Simulation summary

r2SCAN meta-GGA gives Ba5Sr2Ca12 in P-1 an atomic volume of 50.7 Å³ per atom. r²SCAN0 gives Ca5Al6O14 in Cmc21 an atomic volume of 12.6 Å³ per atom. As measured, Ca5Al6O14 (Cmc21) has a volume of 12.70 Å³/atom (diffraction). r2SCAN meta-GGA gives CmCo3B2 in P6/mmm an atomic volume of 10.9 Å³ per atom. r2SCAN meta-GGA predicts that monoclinic yttrium(III) oxide has an atomic volume of 13.8 Å³ per atom. Experiment gives Y2O3 (Ia-3) a volume of 14.81 Å³/atom (diffraction). DFT-LDA predicts that Hg₃MgTe₄ in No. 215 has an atomic volume of 33.3 Å³ per atom. r2SCAN meta-GGA gives RuCaO₅ in No. 14 an atomic volume of 13.9 Å³ per atom. r²SCAN+rVV10 predicts that Bi₂Sr in No. 12 has an atomic volume of 36.9 Å³ per atom. r2SCAN meta-GGA gives Pb3SnSeTe3 in P4/mmm an atomic volume of 32.9 Å³ per atom. r2SCAN meta-GGA predicts that TiU in No. 191 has an atomic volume of 18.1 Å³ per atom. r²SCAN+SOC gives PtNb₂ in No. 140 (+1.6% biaxial strain in the (001) plane) an atomic volume of 18.1 Å³ per atom. HSE06 hybrid DFT gives Li₇Nb in No. 225 an atomic volume of 18.6 Å³ per atom. r2SCAN meta-GGA predicts that GaRbP in No. 12 has an atomic volume of 25.6 Å³ per atom.